B3N2P (No. 119), -1% biaxial strain in the (100) plane by HSE06@PBE => theoretical bandgap energy 2.1 eV
TiWO4 (No. 119), -2.25% biaxial strain in the (001) plane by DFT-r2SCAN => theoretical bandgap energy 0.0 eV
ZnAlAsTe (No. 160) by GW (G0W0@r²SCAN) => theoretical bandgap energy 2.2 eV
Zn2SnSeS3 (No. 8) by DFT-HSE06 => theoretical bandgap energy 2.0 eV
Pb2GaNbO6 (No. 36) by DFT-r2SCAN => theoretical bandgap energy 2.5 eV
Cs3Tl(TeO3)2 (No. 147) by DFT-HSE06 => theoretical bandgap energy 3.6 eV
Hg3AlOF7 (No. 156) by r²SCAN+D4 => theoretical bandgap energy 1.8 eV
alpha-CsCl (Pm-3m) by DFT-HSE06 => theoretical bandgap energy 6.6 eV [expt.: band gap 8.3 eV]
Li2CeBr2Cl4 (No. 12) by DD-r²SCANH with spin-orbit coupling => theoretical bandgap energy 3.0 eV
Cu2ZnTiS4 (P-42m) by DFT-HSE06 => theoretical bandgap energy 2.1 eV
Li2Al3O4N (R-3m) by DFT-HSE06 => theoretical bandgap energy 6.5 eV
NbVO5 (Cm), +3% biaxial strain in the (001) plane by GW (G0W0@PBE) => theoretical bandgap energy 3.1 eV
wurtzite InSb (P63mc), started as wurtzite by DFT-PBE => theoretical bandgap energy 0.0 eV [expt.: InSb (sphalerite, F-43m): band gap 0.18 eV (at Γ)]
HgAs2O6 (No. 162) by HSE06@PBE => theoretical bandgap energy 2.4 eV
SnZnO2 (Pm), at 4 GPa by optB88-vdW+U => theoretical bandgap energy 0.0 eV
rutile SnO2 (P42/mnm), +1.5% biaxial strain in the (001) plane by DFT-HSE06 => theoretical bandgap energy 2.5 eV [expt.: unstrained SnO2 (tetragonal, P42/mnm): band gap 3.6 eV]
ThGeO4 (No. 141), start: r²SCAN by GW (G0W0@r²SCAN) => theoretical bandgap energy 6.7 eV
InAlO3 (No. 194) by DFT-PBEsol => theoretical bandgap energy 2.3 eV
HgF2 (Fm-3m) by HSE06@PBE => theoretical bandgap energy 3.0 eV
NiAs-type BaO (P63/mmc) by DFT-HSE06 => theoretical bandgap energy 3.8 eV [expt.: BaO (Fm-3m): band gap 3.95 eV]
rock-salt SrS (No. 225), +1% uniaxial strain along [001] by DFT-PBE => theoretical bandgap energy 2.6 eV [expt.: unstrained SrS (face-centred cubic, Fm-3m): band gap 4.3 eV]
KCd2ScTe4 (P-3m1) by DFT-r2SCAN => theoretical bandgap energy 1.3 eV
AlB2N2P (No. 156) by DFT-r2SCAN => theoretical bandgap energy 0.3 eV
LiAsF6 (R-3) by HSE06@PBE => theoretical bandgap energy 8.2 eV
NaOH·H2O (No. 9) by PBE0 => theoretical bandgap energy 6.4 eV
calcite-type ZnCO3 by HSE06@PBE => theoretical bandgap energy 5.9 eV
Sc2AlN3 (No. 139) by DFT-PBEsol (remark: doubtful: the gap is so narrow that the bands may be crossed or inverted) => theoretical bandgap energy 0.1 eV
KSn3SbTe5 (No. 160) by DFT-r2SCAN => theoretical bandgap energy 0.4 eV
Cd3S2Se (11-20) surface (No. 156), 4.3 Å film by DFT-PBE => theoretical bandgap energy 2.0 eV
rock-salt NaF (Fm-3m) by GW (G0W0@PBE) => theoretical bandgap energy 10.6 eV [expt.: band gap 11.6 eV (NaCl structure)]
PtSnS (No. 29) by HSE06 with spin-orbit coupling => theoretical bandgap energy 1.0 eV
CoCrO(PO4) (No. 15) by PBE+U => theoretical bandgap energy 2.0 eV